Calculated properties

* Zr4CuAg in P4/mmm: LAK computed band-gap energy 0.00 eV
* cubic Laves phase ZrFe2, with the lattice vectors of NpFe2: DFT-r2SCAN (remark: doubtful: a control may not isolate what it is meant to, or may not be quite as described) density of electronic states g(E) within roughly 0.2 eV on either side of the Fermi level 0.563 states/eV per atom, spin polarization near the Fermi level 3.88 %, maximum local spin moment 2.361 Bohr magnetons [lab value: unstrained ZrFe2 (Fd-3m): ordered moment = 2.11 μB (single crystal, for Fe, 4.2 K, polarized and unpolarized neutron diffraction)]
* molybdenum monophosphide in P-6m2, +1.2% shear, axes [11-20] and [0001]: v2-sregTM density of electronic states g(E) within roughly 0.2 eV on either side of the Fermi level 0.401 states/eV per atom, average vF 6.043 10⁵ m/s
* InGaSTe in P-3m1, freestanding sheet, 3L: r2SCAN+D3(BJ) (remark: doubtful) surface electron affinity (EA) 4.94 eV
* zuktamrurite (iron diphosphide): DFT-r2SCAN shear elastic modulus 170 GPa, elastic modulus (E) 392 GPa
* BaGa2GeO6 in R-3, ordered R-3 structure with 33% unlike-atom pairs: DFT-HSE06 ΔHf -2.08 eV atom⁻¹
* Ba2ThF8 in I4/mmm: r2SCAN+SOC spin-orbit-induced spin splitting in the valence band 0.00 meV, coefficient α of the SOC-induced valence-band spin splitting 0.00 eV Å, magnitude of the conduction-band spin splitting 0.00 meV, conduction-band spin-splitting constant α 0.00 eV Å
* CaCl2·2H2O in Pbcn: r2SCAN+rVV10 electric field gradient Vzz at Ca -3.48 ×10²¹ V/m², quadrupole asymmetry parameter for calcium 0.35, size of the Ca NMR quadrupolar coupling CQ 3.43 MHz, highest-frequency Ca NQR line 0.726 MHz, electric field gradient Vzz at O -14.7 ×10²¹ V/m², quadrupole asymmetry parameter for oxygen 0.75
* UAsSe in P4/nmm: DFT-r2SCAN density of electronic states g(E) within roughly 0.4 eV on either side of the Fermi level 0.854 states/eV per atom, spin polarization near the Fermi level 82.98 %, maximum local spin moment 2.419 Bohr magnetons [lab value: ordered moment = 1.36 μB (for U, neutron diffraction)]
* MgVP2O7 in P-1: r2SCAN+U K/μ 1.52, longitudinal wave velocity 6.90 km s⁻¹, vt 4.09 km s⁻¹, average sound speed v_avg 4.53 km s⁻¹, Debye characteristic temperature 606 K, κL,min 1.7 W/m-K
* Y2NiN2 in I4/mmm: DFT-r2SCAN electric field gradient Vzz at Y 8.21 ×10²¹ V/m², quadrupole asymmetry parameter for yttrium 0.00, electric field gradient Vzz at Ni -5.93 ×10²¹ V/m², quadrupole asymmetry parameter for nickel 0.00, size of the Ni NMR quadrupolar coupling CQ 23.2 MHz, highest-frequency Ni NQR line 11.6 MHz
* La8Sb4AsSe3 in R-3m: r2SCAN+rVV10 unscreened plasma frequency 3.54 eV, Fermi-surface rms average of vF 6.38 ×10⁵ m/s, ρ0 × λ 25.4 ×10⁻¹⁶ Ω m², lowest plasma frequency ωp 3.51 eV, max. plasma freq. 3.60 eV, product of bulk resistivity and mean free path (ρ0λ) along the optimal axis 25.2 ×10⁻¹⁶ Ω m²
* barium monogermanide in Cmcm: DFT-r2SCAN Fermi-level DOS projected onto Ba 5d orbitals (per eV per Ba atom) 0.27, Fermi-level DOS projected onto Ge 4s orbitals (per eV per Ge atom) 0.025, Fermi-level DOS projected onto Ge 4p orbitals (per eV per Ge atom) 0.10
* HgZnS2 in Pna21, at 300 K: DFT-r2SCAN cubic anharmonic force as a percentage of the harmonic force at classical thermal displacements 24, 4ph percentage of the scattering rate of heat-carrying modes 26, wave-like tunneling share of κL in percent 9
* Nb5O7 in Pmm2: DFT-r2SCAN bulk elastic modulus 217 GPa
* In2BNP2 in Cm, under uniaxial strain of -2.25% in the [001] direction: MACE-MPA-0 (machine-learned potential) V/N 17.3 A^3/atom
* LaScCu2Ga2 in P-3m1, P = 3 GPa: DFT-PBEsol (remark: without LO-TO splitting) maximum zone-center phonon frequency (no LO-TO splitting) 245 1/cm
* Co9Ga8Sb2 in P-1: DFT-r2SCAN magnetization M 0.31 μB/atom
* La2TaN3 in C2/c: DFT-r2SCAN unscreened plasma frequency 1.75 eV, Fermi-surface rms average of vF 3.60 ×10⁵ m/s, ρ0 × λ 60.1 ×10⁻¹⁶ Ω m², lowest plasma frequency ωp 1.08 eV, max. plasma freq. 2.22 eV, product of bulk resistivity and mean free path (ρ0λ) along the optimal axis 39.3 ×10⁻¹⁶ Ω m²
* Ta3P5 in Cmcm, +1.5% biaxial strain in the (010) plane: DFT-PBEsol (remark: doubtful: this method may have relaxed the cell to another structure than the given one; without LO-TO splitting) maximum zone-center phonon frequency (no LO-TO splitting) 454 1/cm
* PtAg in Pmmn: EAM (force field) bulk elastic modulus 156 GPa
* Y4MgAg2Zn in R-3m: DFT-r2SCAN mean net atomic charge of Y from Bader analysis 1.45 e, mean net atomic charge of Mg from Bader analysis 0.07 e, mean net atomic charge of Ag from Bader analysis -2.11 e, mean net atomic charge of Zn from Bader analysis -1.67 e
* AgHg2AlS4 in I-42m, sulfur vacancy (VS): DD-RSH-CAM (remark: further charges may be stable) (+2/0) defect level above the top of the valence band 1.33 eV, (+2/0) defect level below the bottom of the conduction band 0.66 eV
* Y4Ga2O in I4/mmm: DFT-r2SCAN mean net atomic charge of Y from Bader analysis 1.56 e, mean net atomic charge of Ga from Bader analysis -2.34 e, mean net atomic charge of O from Bader analysis -1.55 e
* MnCoB2 in Amm2: DFT-r2SCAN ε2^inter(3 eV) 12, ε2^inter(5 eV) 9.4
* Ba2MgAgZn2 in Ibam: DFT-r2SCAN ΔHf -0.15 eV atom⁻¹
* LiUF5 in I41/a: r2SCAN+U elastic constant C11 124 GPa, elastic constant C12 63.8 GPa, elastic constant C13 59.3 GPa, elastic constant C33 124 GPa, elastic constant C44 53.5 GPa, elastic constant C66 57.7 GPa
* full-Heusler Ru2MnSi: rev-vdW-DF2 spin magnetic moment of Mn 2.91 Bohr magnetons
* Zr2Ta in Cm: DFT-r2SCAN Fermi-level DOS projected onto Zr 4d orbitals (per eV per Zr atom) 1.13, Fermi-level DOS projected onto Ta 5d orbitals (per eV per Ta atom) 1.03
* BiCu4O4 in C2/m: r2SCAN+rVV10 calculated density 7.28 g cm⁻³, energy relative to competing phases 102 meV per atom, cohesive energy 4.11 eV atom⁻¹
* Nb2V5MnSiB4 in Imm2: DFT-r2SCAN shear elastic modulus 66 GPa, elastic modulus (E) 177 GPa
* Pb2GeSi5 in P3m1: SCAN V/N 24.9 A^3/atom